Calculations on ThCu$_{2}$Ba$_{2}$Se$_{5}$ [C2/m] with r2SCAN+rVV10 yield an average electron effective mass of 0.55 mₑ.

With HSE06 with spin–orbit coupling, we obtain for electrons in SrInAs [Pnma] a Seebeck coefficient S at T = 300 K and doping concentration 1e+18 cm⁻³ of -6 μV K⁻¹, a Seebeck coefficient S at T = 300 K and doping concentration 1e+19 cm⁻³ of -7 μV K⁻¹, a Seebeck coefficient S at T = 300 K and doping concentration 1e+20 cm⁻³ of -12 μV K⁻¹ and a Seebeck coefficient S at T = 300 K and doping concentration 1e+21 cm⁻³ of -24 μV K⁻¹.

With DFT-r2SCAN, we obtain for Ca2IrZn2 [C2/m] a rigidity modulus of 21.1 GPa, a Young's modulus (Y) of 55.5 GPa, a lateral contraction ratio ν of 0.31, a calculated density of 5.98 g/cm3, a bulk modulus B of 49.2 GPa and a Ranganathan–Ostoja-Starzewski anisotropy index of 0.75.

With DFT-r2SCAN, we obtain for NbLi$_{2}$O$_{3}$ [C2/m] a 4d orbital population per Nb atom (occupied states) of 3.0, an occupied Nb 4d band center relative to the valence band maximum of -4.83 eV, a 2p orbital population per O atom (occupied states) of 5.0 and an occupied O 2p band center relative to the valence band maximum of -4.97 eV.

With vdW-DF3-opt1, we obtain for ZnSrAsI [R-3m] a calculated energy gap of 0.28 eV.

Calculations on CrAgSrF$_{6}$ [P2$_{1}$/c] with r2SCAN+U yield a 4d orbital population per Ag atom (occupied states) of 9.9, an occupied Ag 4d band center relative to the valence band maximum of -0.69 eV, a 3d orbital population per Cr atom (occupied states) of 3.9, an occupied Cr 3d band center relative to the valence band maximum of -2.41 eV, a 2p orbital population per F atom (occupied states) of 5.7 and an occupied F 2p band center relative to the valence band maximum of -4.00 eV.

With DFT-r2SCAN, we obtain for GaHfRh$_{2}$ [I4/mmm] (remark: metallic, and in good metals electrons carry most of the heat) an electronic thermal conductivity from the Wiedemann–Franz law at 300 K of 47 W/m-K, a B/G ratio of 2.45, a longitudinal speed of sound of 5.08 km/s, a transverse wave speed c$_{T}$ of 2.61 km/s, an average elastic wave velocity v$_{m}$ of 2.93 km/s, a Debye temp. of 351 K and a κ$_{L}$,min of 0.93 W/m-K.

With DFT-r2SCAN, we obtain for IrHg$_{2}$Na$_{2}$O$_{6}$ [C2/m] a magnitude of m$_{s}$(Ir) with SOC of 0.92 Bohr magnetons.

With DFT-r2SCAN, we obtain for GaBa$_{2}$Si [Amm2] a ⟨q$_{Bader}$⟩(Ba) of 1.12 e, a ⟨q$_{Bader}$⟩(Ga) of -0.87 e and a ⟨q$_{Bader}$⟩(Si) of -1.37 e.

Calculations on iridarsenite (iridium diarsenide) with HSE06+D3 yield a unit cell dimension a of 5.977 angstrom, a b of 6.012 angstrom, a unit-cell parameter c of 6.093 angstrom and a crystallographic angle β of 113.27 degrees. When it is measured, a = 6.055, b = 6.072, c = 6.159 Å (powder, on the paper's own axes).

With DFT-r2SCAN, we obtain for LaPdAg [Pmma] a ρλ product along the least favorable axis of 24.7 ×10⁻¹⁶ Ω m².

With DFT-r2SCAN, we obtain for ScTiAu4Ga2 [P4/mmm] a 3d orbital population per Sc atom (occupied states) of 1.9, a Sc 3d-band center vs. E$_{F}$ (occupied states) of -2.83 eV, a 3d orbital population per Ti atom (occupied states) of 2.9, a Ti 3d-band center vs. E$_{F}$ (occupied states) of -2.27 eV, a 5d orbital population per Au atom (occupied states) of 9.6 and an Au 5d-band center vs. E$_{F}$ (occupied states) of -5.37 eV.

Calculations on FeMg$_{3}$O$_{4}$ [C2/m] with r2SCAN+U yield a maximum local moment m$_{max}$ of 3.41 Bohr magnetons, a magnetic polarization J of 0.00 T and an energy by which FM order is favored over the best competing order of -4 meV per magnetic atom.

With PBE0, we obtain for Na2ZnGe2S6 [Cc] an E$_{form}$ of -0.82 eV atom⁻¹.

Calculations on a S atom occupying an O lattice site next to a Ti atom occupying a Ga lattice site in β-gallium sesquioxide with PBE0 (remark: S_O–Ti_Ga(+5) may not be converged; S_O(+4) may not be converged; the host may rearrange around S_O(+4)) yield a binding energy E$_{b}$ (positive if bound) for S$_\text{O}^{+4}$ + Ti$_\text{Ga}^{+1}$ → (S$_\text{O}$–Ti$_\text{Ga}$)$^{+5}$ of -1.28 eV.

With DFT-r2SCAN, we obtain for Ni$_{4}$La$_{3}$ [Immm] a mean atomic volume of 21.2 Å³/atom.

Calculations on ZrSnO4 [Cmmm] with r2SCANh yield an electronic dielectric constant of 4.11, a minimum optical phonon frequency at q = 0 of 127 cm⁻¹ and a highest Γ-point phonon frequency including LO–TO splitting of 780 cm⁻¹.

Calculations on ZrCrCuS$_{4}$(001) [Imma] (outermost layer Cu, subsurface Cr$_{2}$S$_{4}$, from the bulk band edges) with DFT-HSE06 yield a surface ionization potential (IP) of 5.93 eV.

With DFT-HSE06, we obtain for C$_{16}$H$_{21}$NOTi [P-1] a calculated E$_{g}$^dir of 3.55 eV and a calculated E$_{gap}$ with SO coupling of 3.54 eV.

Calculations on Fr2IF [P4/nmm] with r2SCAN+rVV10 shifted to the HSE06 gap yield a static refractive index n(0) of 1.71, an electronic dielectric constant of 2.92, a real refractive index (589 nm) of 1.74, a double refraction at long wavelengths of 0.012, a birefringence at a wavelength of 589 nm of 0.014 and an Abbe's number of 31.

Calculations on Y2HfS5 [Cmcm] with r2SCAN+rVV10 (remark: has imaginary modes; without LO-TO splitting) yield a maximum zone-center phonon frequency (no LO-TO splitting) of 401 cm⁻¹.

With DFT-r2SCAN, we obtain for a PtSi contact to AlN (10-10) an interface energy of 1.74 J/m².

With DFT-HSE06, we obtain for Sr$_{5}$O$_{13}$As$_{3}$ [P6$_{3}$/m] an electronic dielectric constant of 2.80, a refractive index of 1.67, a birefringence δ of 0.016, a reflectivity below the band gap of 0.063 and an optical polarizability of 29.1 Å³ per formula unit.

Calculations on ordered CdS$_{0.4}$Se$_{0.6}$ [R3m] with DFT-PBEsol yield an E$_{form}$ of -0.59 eV atom⁻¹.

With r2SCAN+rVV10, we obtain for a-Hf$_{27.4}$La$_{9}$Si$_{2.7}$O$_{34.7}$N$_{26.1}$ (remark: a learned potential made the glass; this method failed its lab check; its conductivities tend to be low) a κ$_{AF}$ at 300 K of 0.726 W/m-K and a thermal diffusivity κ/(ρc) at 300 K of 0.319 mm²/s.

Calculations on P-3m1 HfSe2(0001) on I-42d MgGeP2(110) with r2SCAN+rVV10 yield a work of separation of 0.23 J/m², a shortest interatomic distance across the interface of 3.18 angstrom and an interface dipole of -0.05 eV.

Calculations on an YN (100)/Ag$_{2}$BaGeS$_{4}$ (001) junction with r2SCAN+rVV10 yield a work of separation of 0.736 J/m², a shortest interatomic distance across the interface of 2.28 angstrom and an interface dipole of -0.842 eV.

With DFT-r2SCAN, we obtain for Zn$_{4}$Ni$_{3}$Mn [Immm] a N_3d(E$_{F}$) of Mn in states/(eV·Mn atom) of 0.23, a N_3d(E$_{F}$) of Ni in states/(eV·Ni atom) of 0.34 and a N_3d(E$_{F}$) of Zn in states/(eV·Zn atom) of 0.009.

With r2SCAN with HSE06 band edges, we obtain for a vacant Ba site in BaSiP$_{2}$O$_{8}$ [C2/m] (at the chemical potential limit most favorable to the defect) an E$_{f}$(q = -1, E$_{F}$ = E$_{VBM}$) of 4.83 eV and an E$_{f}$(q = -2, E$_{F}$ = E$_{VBM}$) of 6.71 eV.

With r2SCAN+rVV10, we obtain for In$_{2}$Mg$_{3}$Ca [C2/m] an E$_{form}$ of -0.26 eV atom⁻¹.

Calculations on Hg$_{2}$Mg$_{2}$Ag$_{3}$Tl$_{5}$Na$_{2}$S$_{14}$ [C222] with DFT-r2SCAN yield a mean atomic volume of 25.8 Å³/atom.

Calculations on Pt$_{2}$O$_{5}$Se [Cmc2$_{1}$] with r2SCAN+rVV10 yield a calculated density of 7.75 g/cm3, an E$_{hull}$ (compound itself excluded from the hull) of 76 meV atom⁻¹, a crystal binding energy relative to isolated atoms of 4.26 eV atom⁻¹ and a DOS at E$_{F}$ of 0.24 per eV per atom.